Calculated properties

ordered ZnS0.75Se0.25 (Pm) / DFT-PBEsol / static dielectric constant: 9.2
InP (P63mc), at 10 GPa / DFT-PBE (remark: doubtful) / static dielectric constant: 11.8 [lab value: InP (F-43m) at ambient pressure: static permittivity 12.1 (300 K)]
Ga2AlIn3N6 (P31m) / DFT-PBEsol (remark: doubtful) / static dielectric constant: 12.3
Ca3AsSb (Pmm2), +1% equibiaxial strain in (001) / DFT-PBE (remark: doubtful) / static dielectric constant: 11.4
Al3P2N (Cmc2_1) / DFT-PBEsol / static dielectric constant: 11.8
ordered AgAl0.5In0.5Te2 (I-4) / DFT-PBEsol (remark: doubtful) / static dielectric constant: 13.3
TiSiC2 (P6_3mc), (11-20)-plane biaxial strain: +1.6%, cell clamped out of plane / DFT-PBE (remark: doubtful) / static dielectric constant: 19.7
CdCa2As2 (Cmc2_1) / DFT-r2SCAN / static dielectric constant: 17.2
LuBO3 (P6_322) / DFT-r2SCAN / static dielectric constant: 10.2
InAlCdSe4 (I-4) / DFT-PBEsol / static dielectric constant: 10.4
zircon-type VNdO4 / DFT-r2SCAN / static dielectric constant: 10.6 [lab value: static permittivity 12 (polycrystal, 96% dense, microwave dielectric measurement)]
B1 CsCl / DFT-PBEsol / static dielectric constant: 5.9 [lab value: CsCl (Pm-3m): static permittivity 7.2 (infrared reflectivity oscillator fit)]
Sm3CuGeS7 (P63) / DFT-r2SCAN / static dielectric constant: 15.3
ZrNa2O3 (C2/m) / r2SCAN+rVV10 / static dielectric constant: 13.1
AlScAs2 (P-4m2) / DFT-PBEsol (remark: doubtful) / static dielectric constant: 13.2
rutile GeO2 (P42/mnm), -1.2% biaxial strain in the (001) plane / DFT-PBEsol / static dielectric constant: 13.3 [lab value: unstrained GeO2 (P42/mnm): static permittivity 14.5 (single crystal, in the basal plane, infrared reflectance)]
CsAsF6 (R-3), on the lattice of CsSbF6 / DFT (LDA) / static dielectric constant: 4.8
SrLaGaO4 (I4mm) / DFT-PBEsol / static dielectric constant: 32.0 [lab value: SrLaGaO4 (tetragonal): static permittivity 22 (microwave frequencies)]
cubic Rb2S, at 4 GPa / DFT-PBEsol / static dielectric constant: 5.3
Na3Sc(BO3)2 (P21/c) / DFT-r2SCAN / static dielectric constant: 10.0
rock-salt MgSe, +1.8% [110]/[001] shear strain / DFT-PBEsol / static dielectric constant: 17.5
gamma-TeO2 (P2_12_12_1) / DFT-HSE06 / static dielectric constant: 14.0 [lab value: TeO2 (P41212): static permittivity 23.4 (single crystal, 298 K)]
MoNbCsO6 (Ima2) / DFT-r2SCAN / static dielectric constant: 43.0
B2 RbCl, using the CsCl cell parameters / DFT-PBEsol / static dielectric constant: 17.1 [lab value: unstrained RbCl (B1, Fm-3m): static permittivity 4.95 (at 0.86 MHz, relative to benzene at 20 C)]